First-principles data

## InAuY (space group F4̄3m, no. 216)
DFT (r2SCAN) results
bulk elastic modulus: 82 GPa

## ordered Hf₀.₅Ti₀.₅N (space group P4/nmm, no. 129), superlattice period 2 + 2
DFT (PBEsol) results
bulk elastic modulus: 274 GPa

## CsCl-type LaTl (space group Pm-3m)
DFT (PBEsol) results
bulk elastic modulus: 54 GPa

## TlLiPo (space group Pnma, no. 62)
r²SCAN+rVV10 results
bulk elastic modulus: 25 GPa

## La₂BaO₄ (space group Cmcm, no. 63)
DFT (r2SCAN) results
bulk elastic modulus: 99 GPa

## Ir2ZnSn2 (space group P-3m1)
DFT (r2SCAN) results
bulk elastic modulus: 159 GPa

## rock-salt ScN (space group Fm-3m), at 6 GPa
DFT (PBEsol) results
bulk elastic modulus: 238 GPa
experiment: ScN (Fm-3m): bulk modulus = 221 GPa (powder, synchrotron XRD in a diamond anvil cell to 53.9 GPa)

## Nb2WCN2 (space group P3m1)
PET-MAD-S 1.6 (machine-learned potential) results
bulk elastic modulus: 279 GPa